{"formula": "Ga2O3", "sg": "Pbcn", "case": "-0.5% biaxial strain in the (010) plane", "measured": "unstrained Ga2O3 (beta, monoclinic, C2/m): highest zone-centre phonon 767.3 cm⁻¹ (293 K, polarized micro-Raman)", "xc": "DFT-HSE06", "remark": "without LO-TO splitting", "maximum zone-center phonon frequency (no LO-TO splitting) [cm⁻¹]": 750}
{"formula": "K8CmO6", "sg": "R-3", "xc": "DFT-HSE06", "calculated lowest direct bandgap [eV]": 0.91}